DFT results

## Ce2Ir5B2 (#166)
r²SCAN results
calculated energy band gap: 0.00 eV

## Hf2CoRu5B2 (#127)
r²SCAN results
unsigned on-site spin magnetic moment (Co, w/ SOC): 2.24 μB
net μ_spin (SOC): 3.16 μB per formula unit

## K3LiZr3S8 (#166)
r²SCAN shifted to the HSE06 gap results
ordinary refractive index at 589 nm: 2.95
refractive index nc at 589 nm: 2.43

## Mg3CTe (#221)
HSE06@PBE results
calculated energy band gap: 1.44 eV

## Y2AgIn2 (#12)
r²SCAN results
occupation n_4d per Y atom: 1.9
centre of gravity of the occupied Y 4d states with respect to the Fermi energy: -1.75 eV
occupation n_4d per Ag atom: 9.7
centre of gravity of the occupied Ag 4d states with respect to the Fermi energy: -5.16 eV
occupation n_5s per In atom: 1.2
centre of gravity of the occupied In 5s states with respect to the Fermi energy: -5.80 eV

## Ti5Ta5Ge6 (#38)
r²SCAN results
ε1 at 633 nm: 6.7
imaginary part of the relative permittivity at 633 nm: 23

## Sc4Co3Sb4 (#6)
r²SCAN results
(ρλ)_max (worst transport axis): 101 ×10⁻¹⁶ Ω m²
spin polarisation of the current: 29 %

## TiNi5Cu2 (#139)
EAM (force field) results
volume: 11.7 A^3/atom

## BaLa2O2 (#139)
r²SCAN+rVV10 results
calculated energy band gap: 0.00 eV

## ZnCu2Ag (#123)
HSE12s results
calculated energy band gap: 0.00 eV

## Co3CuN (#221)
r²SCAN results
bulk elastic modulus: 213 GPa

## Cs2FeCl4 (#139)
HSE results
highest Fe on-site moment magnitude within atom-centered spheres: 3.60 μB

## Zr6Rh5Pd (#71)
r²SCAN results
DOS at the Fermi level: 0.80 per eV per atom

## hexagonal CdSe (11-20)/cubic Na2Se (110), fit 3
r²SCAN+rVV10 results
ideal work of separation: 0.401 J m-2
minimum atom–atom distance between film and substrate: 2.67 angstrom
potential step due to the interface dipole: 0.930 eV

## Cu2InGaSe4 (I-4)
GW (G₀W₀@PBEsol) results
calculated lowest direct bandgap: 2.251 eV

## cubic Sr2FeMoO6
r²SCAN results
volume: 12.3 A^3/atom
measured: Sr2FeMoO6 (I4/mmm): volume 12.28 Å³/atom (diffraction)

## Cs2SeCl6 (#225)
r²SCAN+rVV10 results
cesium electric field gradient (Vzz): 0.00 ×10²¹ V/m²
selenium electric field gradient (Vzz): 0.00 ×10²¹ V/m²
chlorine electric field gradient (Vzz): 21.4 ×10²¹ V/m²
ηQ(Cl): 0.00
modulus of the chlorine nuclear quadrupole coupling e²Qq/h: 42.4 MHz
highest Cl NQR frequency: 21.2 MHz

## K3EuV2O8 (#11)
r²SCAN results
root-mean-square displacement of K along one axis at 298 K: 0.139 angstrom
root-mean-square displacement of Eu along one axis at 298 K: 0.091 angstrom
root-mean-square displacement of V along one axis at 298 K: 0.085 angstrom
root-mean-square displacement of O along one axis at 298 K: 0.139 angstrom

## Na2NpBr6 (#136)
r²SCAN+U results
enthalpy of formation: -1.71 eV per atom

## a-Si-Sr-Al-O (cation ratio Si:Sr:Al = 64:29:7)
r²SCAN+rVV10 results
remark: a learned potential made the glass; this method failed its lab check; its conductivities tend to be low
κAF(600 K): 0.837 W m⁻¹ K⁻¹

## CsMnBiCl6 (#149)
r²SCAN+rVV10 results
maximum site-projected spin moment: 4.589 μB

## Sr3La2Sb4 (#62)
r²SCAN results
calculated minimum direct band gap: 0.67 eV

## Cu2CrSiS4 (#121)
r²SCAN results
magnetization M: 0.00 μB/atom

## TiIrCoCu (#216)
r²SCAN results
C12: 185.7 GPa
C44: 106.3 GPa
maximum site-projected spin moment: 1.444 μB
νH: 0.385